{"formula": "hexagonal YAuGe", "sg": "P63mc", "xc": "r2SCAN0", "average volume per atom [Å³ per atom]": 20.6, "experimental value": "volume = 20.52 Å³/atom (diffraction)"}
{"formula": "tetragonal Zr2WSi2", "sg": "P4/mbm", "xc": "PET-OMAD-S (machine-learned potential)", "average volume per atom [Å³ per atom]": 16.7}